First-principles data

ordered AlAs0.2Sb0.8 in R3m by PET-OMAD-S (machine-learned potential) (remark: without LO-TO splitting) → highest zone-center phonon frequency 346 cm⁻¹
Ag4ScZr3 in I4mm by MACE-MPA-0 (machine-learned potential) (remark: without LO-TO splitting) → highest zone-center phonon frequency 214 cm⁻¹
ZnSe (zinc selenide), +1.5% uniaxial strain along [001] by GGA-PBEsol (remark: without LO-TO splitting) → highest zone-center phonon frequency 208 cm⁻¹ [observed: unstrained ZnSe (zincblende, F-43m): highest zone-centre phonon 207 cm⁻¹ (Raman scattering)]
Sn3P4 in P-43m by PET-OMat-S (machine-learned potential) (remark: without LO-TO splitting) → highest zone-center phonon frequency 308 cm⁻¹
TaFeMn2O6 in R3 by r²SCAN+U (remark: without LO-TO splitting) → highest zone-center phonon frequency 780 cm⁻¹
Na2MgH4 in I4/mmm by WC (remark: without LO-TO splitting) → highest zone-center phonon frequency 1498 cm⁻¹
Cd4SSe3 in R3m, +2% biaxial strain in the (0001) plane by GGA-PBEsol (remark: without LO-TO splitting) → highest zone-center phonon frequency 267 cm⁻¹
TaCa2ScO6 in Fm-3m by MACE-MPA-0 (machine-learned potential) (remark: without LO-TO splitting) → highest zone-center phonon frequency 880 cm⁻¹